DFT results

When ScTiPd2 [P4/mmm] is calculated with HSE06 hybrid DFT, the density of electronic states g(E) within roughly 0.4 eV on either side of the Fermi level is 0.698 states/eV per atom.
We ran r2SCAN+SOC on holes in ordered Hg0.5Zn0.5Se [Cm] (remark: The undoped crystal's own electrons and holes change the coefficient by 10 μV/K or more up to 10¹⁸ per cm³ at 600 K and up to 10¹⁹ at 900 K, and the second set's often at heavier doping and lower temperature too. Those values, of which some even have their sign reversed, hang on the gap, and on giving electrons and holes the same relaxation time. r2SCAN usually makes a gap too narrow. HSE06 gives these bands a gap of 0.84 eV) and found that its S (600 K, doping 1e+18 cm⁻³) is 186 uV/K, its S (600 K, doping 1e+19 cm⁻³) is 366 uV/K, its S (600 K, doping 1e+20 cm⁻³) is 203 uV/K and its S (600 K, doping 1e+21 cm⁻³) is 87 uV/K.
We ran BEEF-vdW on Sr2TaNO3 [Immm] and found that its harmonic mean of the directional hole effective masses is 0.368 mₑ.
When TiSiO4 [I-4] is calculated with rigid-ion Morse (force field), the wavenumber of the lowest-lying optical phonon at the Brillouin zone centre (negative if imaginary) is 80.28 cm^-1.
We ran r2SCAN+rVV10 on TlGaCl4 [Pnma] and found that its CBM effective mass is 1.30 mₑ.
When Mg3Sb2O8 [R-3m] is calculated with GGA-PBEsol (remark: doubtful), the harmonic mean of the directional hole effective masses is 0.812 mₑ.
We ran r2SCAN+D3(BJ)-ATM on Sr5MgO6 [C2/m] (remark: without LO-TO splitting) and found that its highest Γ-point phonon frequency is 469 cm^-1.
When ordered YPt2Ge1.5Si0.5 [P-4m2] is calculated with r2SCAN meta-GGA, the absorptive part of the interband relative permittivity at 3 eV is 11 and the absorptive part of the interband relative permittivity at 5 eV is 7.9.
We ran MS-PBEl on WSe2 [P-6m2] (1.5 GPa) and found that its harmonic mean of the directional hole effective masses is 0.917 mₑ. Measurements on WSe2 (monolayer, P63/mmc) find a hole mass of 0.45 m_e (monolayer, temperature dependence of Shubnikov-de Haas oscillation amplitude).
When Fe2PtNi3 [P4/mmm] (-2.4% equibiaxial strain in (001)) is calculated with PBEsol+DMFT, the maximum dynamically screened moment of a d shell in the paramagnetic state is 2.225 μ_B and the highest instantaneous on-site magnetic moment of the d electrons is 2.591 μ_B.
We ran r2SCAN meta-GGA on MnFe4PdCo2 [Pmmm] and found that its calculated band-gap energy is 0.00 eV.
When sternbergite (AgFe2S3) [Cmce] is calculated with r2SCAN meta-GGA, the shear modulus is 13.0 GPa, the modulus of elasticity is 35.2 GPa, the Poisson's ratio σ is 0.35, the volumetric mass density is 4.24 g/cm³, the incompressibility K is 35.4 GPa and the universal anisotropy index (5G_V/GR + KV/KR − 6) is 1.6. When it is measured, the density is 4.303 g/cm³ (sternbergite, 298 K, X-ray cell volume).
We ran r2SCAN meta-GGA on Sr2Pt3GaSn4 [P-4m2] and found that its average Bader volume per Sr atom is 19.5 Å³, its average Bader volume per Pt atom is 28.2 Å³, its average Bader volume per Ga atom is 20.4 Å³ and its average Bader volume per Sn atom is 22.7 Å³.
When high tridymite (SiO2) (+2.25% shear deformation between [11-20] and [0001]) is calculated with GGA-PBEsol (remark: doubtful), the harmonic mean of the directional hole effective masses is 1.457 mₑ.
We ran r2SCAN meta-GGA on Cu2(AsO4)Cl [P2_1/m] (evaluated at temperature T = 600 K) and found that its 100 × F_cubic/F_harmonic at classical thermal displacements is 25, its percent 4-phonon contribution to τ⁻¹ of heat-carrying phonons is 23 and its tunnelling contribution as a percentage of thermal conductivity is 30.
When BeSiAsP [I2_12_12_1] is calculated with r2SCAN meta-GGA, the ΔE_hull is 8 meV atom⁻¹, the energy of cohesion is 4.05 eV/atom and the volumetric mass density is 3.34 g/cm³.
When the point defect Mg_i in Ba2MgBi2 [Cmc2_1] (at the allowed chemical potentials that minimize its formation energy) is calculated with r2SCAN+rVV10 with HSE06 band edges (remark: further charges may be stable), the E_form at the VBM (q = +2) is -0.45 eV and the E_form at the VBM (q = +1) is 0.37 eV.
We ran r2SCAN meta-GGA on Ti3Ru2Pt [P4/mmm] and found that its volume-normalised absorption cross-section of a small spherical particle in water over 400–700 nm is 8.3 μm²/μm³ and its volume-normalised absorption cross-section of a small spherical particle in water over 700–1350 nm is 4.7 μm²/μm³.
We ran r2SCAN with HSE06 band edges on the point defect O_i in Na2PdO2 [Immm] (at the allowed chemical potentials that minimize its formation energy) (remark: further charges may be stable) and found that its E_form at the VBM (q = 0) is 0.84 eV, its E_form at the VBM (q = -1) is 2.51 eV and its E_form at the VBM (q = -2) is 5.74 eV.
When C13H15ClMoO3 [P-1] is calculated with r2SCAN+rVV10 shifted to the HSE06 gap, the direct absorption edge (α = 1 μm⁻¹) is 3.26 eV, the calculated absorption onset energy minus bandgap is 0.00 eV, the direct absorption edge (α = 10 μm⁻¹) is 3.30 eV, the α_direct at λ = 589 nm is 0.00 per μm and the maximum theoretical PV efficiency for a 0.5-micrometer-thick absorber (direct absorption only) is 1.9 %.
When LaGaSe2 [Pm] is calculated with Boltzmann equation in r2SCAN+rVV10, the off-diagonal share of the lattice thermal conductivity at 300 K from r2SCAN Boltzmann transport is 2.01 %, the r2SCAN Boltzmann-transport lattice thermal conductivity anisotropy (highest/lowest direction) at 300 K is 1.24, the smallest eigenvalue of the κL tensor at 300 K (r2SCAN-BTE) is 3.22 W/(m K), the mean relative spectral width of the phonon modes at 300 K from Boltzmann transport theory at the r²SCAN level is 1.59 % and the average κ_lat (r2SCAN+vdW, 300 K) is 3.55 W/(m K).
When NaAg2Bi3S6 [C2/m] is calculated with r2SCAN meta-GGA, the mean energy of the filled sulfur 3p states measured from the valence band edge is -2.78 eV.
When Ba3SiO [R-3c] is calculated with HSE06 hybrid DFT, the calculated band-gap energy is 0.44 eV. In the lab, Ba3SiO (orthorhombic inverse perovskite, Pnma) shows a band gap of 0.62 eV (ceramic, 300 K, diffuse reflectance).
When CsNaSi2O5 [Pna21] is calculated with r2SCAN meta-GGA, the ΔE_hull is 0.0 meV atom⁻¹, the energy of cohesion is 5.55 eV/atom and the volumetric mass density is 3.43 g/cm³.
When K2CdGeS4 [I-4] is calculated with r2SCAN meta-GGA, the volume is 27.0 Å³/atom.
When Ni2Ge(BO3)2 [R-3] is calculated with r2SCAN+U+rVV10, the shear modulus is 61.5 GPa, the modulus of elasticity is 161 GPa, the Poisson's ratio σ is 0.31, the volumetric mass density is 4.59 g/cm³, the incompressibility K is 134 GPa and the universal anisotropy index (5G_V/GR + KV/KR − 6) is 1.3.
When La5Y6Sc [C2/m] is calculated with r2SCAN meta-GGA, the average Bader volume per La atom is 37.7 Å³, the average Bader volume per Y atom is 32.5 Å³ and the average Bader volume per Sc atom is 33.3 Å³.
We ran r2SCAN meta-GGA on TaMnGe [P-62m] and found that its average Bader volume per Ta atom is 15.4 Å³, its average Bader volume per Mn atom is 12.0 Å³ and its average Bader volume per Ge atom is 17.5 Å³.
When Ruddlesden-Popper Ba2ZrO4 [I4/mmm] (-4.5% equibiaxial strain in (001)) is calculated with rigid-ion Morse (force field), the wavenumber of the lowest-lying optical phonon at the Brillouin zone centre (negative if imaginary) is 87.74 cm^-1.
When B2Ca2O5/4H-SiC is calculated with r2SCAN with hybrid band edges (remark: a learned potential made the glass), the valence band lineup (4H-SiC measured from B2Ca2O5) is 3.143 eV.
When the point defect N_O in Sr2Al2O5 [Ima2] (8c (0.14, 0.05, 0.49)) is calculated with r2SCAN with HSE06 band edges, the transition level ε(+/0) measured from the VBM is 0.81 eV, the transition level ε(+/0) measured down from the CBM is 3.76 eV, the transition level ε(0/-) measured from the VBM is 1.97 eV and the transition level ε(0/-) measured down from the CBM is 2.60 eV.
We ran r2SCAN meta-GGA on Sr2PbTiO6 [P2_1/c] and found that its average partial charge on strontium by Bader partitioning is 1.63 e, its average partial charge on lead by Bader partitioning is 2.14 e, its average partial charge on titanium by Bader partitioning is 2.34 e and its average partial charge on oxygen by Bader partitioning is -1.29 e.